Computed values

[r2SCAN meta-GGA] La2WN4 (Fddd), at 600 K: upper cut-off frequency enclosing 50% of the integrated spectral thermal conductivity κ(ω) for 100 nm grains = 62 1/cm, upper cut-off frequency enclosing 90% of the integrated spectral thermal conductivity κ(ω) for 100 nm grains = 219 1/cm
[r2SCAN meta-GGA] Sc6MnZn5 (Immm): magnetic moment per atom = 0.24 μ_B/atom
[r2SCAN meta-GGA] MgTaN2 (I41/amd): shear elastic modulus = 192 GPa, Young modulus = 464 GPa, Poisson coefficient = 0.21, volumetric mass density = 9.53 g/cm3, bulk modulus = 261 GPa, universal anisotropy index (5G_V/G_R + K_V/K_R − 6) = 0.15
[r2SCAN+rVV10] PdRe2O8 (P-3): band gap pressure coefficient = -111 meV/GPa, calculated dE_g/d ln V = 2.14 eV, calculated V(∂E_g^dir/∂V) = 0.38 eV, d ln M/d ln V = 0.08, bulk modulus = 19.3 GPa
[r2SCAN with HSE06 band edges] ordered Ba0.5Sr0.5CuSeF (P4mm), V_Cu defect, optimal growth conditions for forming the defect: formation energy in the 0 charge state with the Fermi level at the valence band maximum = 0.58 eV, formation energy in the -1 charge state with the Fermi level at the valence band maximum = 0.68 eV
[PET-OMat-S (machine-learned potential)] AgP2 (P21/c), +1% biaxial strain parallel to (100): average κ_L at 300 K = 0.889 W/(m K), orientation-averaged phonon thermal conductivity at 300 K for isotopically pure material = 0.889 W/(m K) [experiment: unstrained AgP2 (P21/c): thermal conductivity 1.2 W/(m K) (polycrystal, 295 K, less the electrons' part, lattice part of the measured thermal conductivity)]
[r2SCAN+rVV10] C16H16CuN2O5 (P-1): stiffness coefficient c11 = 19.1 GPa, stiffness coefficient c12 = 11.0 GPa, stiffness coefficient c13 = 7.8 GPa, stiffness coefficient c22 = 27.4 GPa, stiffness coefficient c23 = 16.1 GPa, stiffness coefficient c33 = 32.8 GPa
[r2SCAN+rVV10] CuCd2GaTe4 (I-42m): formation enthalpy = -0.39 eV/atom